When tetragonal SrPd2P2 in I4/mmm is calculated with PBEsol with the coupling to phonons, the Sommerfeld coefficient is 6.27 mJ/(mol K²). As measured, it has a Sommerfeld coefficient of 6.15 mJ/(mol K²) (by low-temperature heat capacity, on a single crystal).